{"compound": "hexagonal CaMnGe", "space_group": "P63/mmc, no. 194", "method": "r2SCAN meta-GGA", "maximum local magnetic moment [μB]": 4.05, "magnetization [T]": 0.00, "absolute DOS spin polarization at E_F [%]": 0.0, "energetic preference for ferromagnetism over the lowest-lying alternative ordering [meV per magnetic atom]": -104, "experimental value": "CaMnGe (P4/nmm): ordered moment = 3.34 μB (for Mn, by neutron diffraction, where another study found 3.8 μB)"}
{"compound": "monoclinic Cs3Co2O5", "space_group": "C2/m, no. 12", "method": "r2SCAN meta-GGA", "theoretical density [g/cc]": 4.90, "energy relative to competing phases [meV atom⁻¹]": 22, "energy of cohesion [eV per atom]": 4.01}
{"compound": "rhombohedral GaSbO3", "space_group": "R3m, no. 160", "method": "r2SCAN+rVV10", "low-frequency dielectric constant": 15}
{"compound": "tetragonal PbSeO4", "space_group": "I41/a, no. 88", "system": "temperature: 300", "method": "Boltzmann equation in PET-MAD, on a structure that the potential relaxed and DFT didn't", "off-diagonal fraction κ_OD/κ_L at 300 K (phonon Boltzmann transport, MLFF) [%]": 17, "Γ_4ph/Γ_total of heat-carrying modes (300 K, BTE, ML potential) [%]": 12, "phonon mean free path at 50% cumulative lattice thermal conductivity at 300 K (BTE, machine-learning potential) [nm]": 6.2}
{"compound": "trigonal SnTiSe4", "space_group": "P-3m1, no. 164", "method": "DFT-LDA", "E_f [eV per atom]": -0.7}
{"compound": "monoclinic Ni3Pt2Si2S9", "space_group": "C2/m, no. 12", "method": "r2SCAN meta-GGA", "theoretical density [g/cc]": 4.47, "energy relative to competing phases [meV atom⁻¹]": 72, "energy of cohesion [eV per atom]": 4.37, "DOS at E_F [per eV per atom]": 0.31}
{"compound": "tetragonal La2SbAs2", "space_group": "P4/nmm, no. 129", "method": "r2SCAN meta-GGA", "net magnetic moment μ [μB/atom]": 0.0}
{"compound": "cubic Ba2BiAcO6", "space_group": "F-43m, no. 216", "method": "r2SCAN meta-GGA", "theoretical density [g/cc]": 7.37, "energy of cohesion [eV per atom]": 4.92}
{"compound": "3R-MoS2", "system": "ultrathin sheet, 1L nanosheet", "method": "PBE+D3(BJ)", "cleavage energy E_cl [J/m^2]": 0.5}
{"compound": "Ca3SbBr6", "space_group": "P-3m1", "method": "r2SCAN+rVV10", "theoretical density [g/cc]": 3.67, "energy relative to competing phases [meV atom⁻¹]": 12, "energy of cohesion [eV per atom]": 3.89}
{"compound": "TlSbF8", "space_group": "P21", "method": "HSE06 hybrid DFT", "calculated E_g [eV]": 3.9}
{"compound": "trigonal CuScTe2", "space_group": "P3m1, no. 156", "method": "r2SCAN meta-GGA", "d_h [pC/N]": 2.8, "minimum principal piezoelectric strain coefficient for a field along the polar axis [pC/N]": 0.4, "largest shear piezoelectric strain constant [pC/N]": 11.1, "maximum thickness-shear mode (TSM) coupling k² [%]": 1.3}
{"compound": "Cs2Pd3Se4", "space_group": "Fmmm", "method": "r2SCAN meta-GGA", "volume per atom [Å^3/atom]": 30}
{"compound": "rhombohedral Y2LuB6", "space_group": "R-3m, no. 166", "method": "MS2", "calculated E_g [eV]": 0.0}
{"compound": "HfZrO4(100) slab", "space_group": "P21, no. 4", "system": "t_film = 5.1 Å", "method": "r2SCAN meta-GGA", "surface energy γ [J/m^2]": 1.7}
{"compound": "SrBiO2Br", "space_group": "P21/m", "method": "HSE06 hybrid DFT", "calculated direct gap E_g^dir [eV]": 4.92}
{"compound": "hexagonal NaSrBrCl2", "space_group": "P63mc, no. 186", "method": "DFT (PBEsol)", "E_f [eV per atom]": -2.1}
{"compound": "monoclinic Rb2Ni(PO4)(OH)", "space_group": "Cc, no. 9", "method": "r2SCAN meta-GGA", "theoretical density [g/cc]": 3.54, "energy relative to competing phases [meV atom⁻¹]": 59, "energy of cohesion [eV per atom]": 4.52}
{"compound": "NaAuIn2", "space_group": "Cmcm", "method": "DFT (PBEsol)", "product λ⟨ω²⟩ of EPC constant and mean square phonon frequency [meV²]": 45, "ω_ln [meV]": 8.5}
{"compound": "Li2P2S6", "space_group": "C2/m", "method": "time-dependent LDA", "TDDFT principal electron energy-loss peak position [eV]": 19.1}
{"compound": "orthorhombic PbSnS2", "space_group": "Pmc21, no. 26", "method": "r2SCAN+rVV10", "hole effective mass in the heaviest direction [m_0]": 1.29, "energy separation to the next band at the valence band maximum [eV]": 0.52, "smallest splitting between the lowest and next conduction bands near the conduction band minimum [eV]": 0.69, "minimum splitting between the top two valence bands near the VBM [eV]": 0.19, "mean in-plane effective mass of holes m_h* [m_0]": 0.42}
{"compound": "tetragonal CsInSe2", "space_group": "I-42d, no. 122", "method": "r2SCAN+rVV10", "net magnetic moment μ [μB/atom]": 0.0}
{"compound": "ScInN2", "space_group": "R3m", "method": "PET-OMat-S (machine-learned potential)", "lowest optical phonon frequency at Γ (imaginary shown as negative) [1/cm]": 105.9, "average κ_L at 300 K [W/m·K]": 62.50, "lattice thermal conductivity perpendicular to the c axis at 300 K [W/m·K]": 73.16, "κ_ph ∥ c at 300 K [W/m·K]": 41.17, "directionally averaged lattice thermal conductivity at 300 K without isotope scattering [W/m·K]": 62.82}
{"compound": "Na2ZnSe2", "space_group": "Ibam", "method": "r2SCAN+rVV10", "calculated Kane energy at the minimum direct band gap [eV]": 6.50}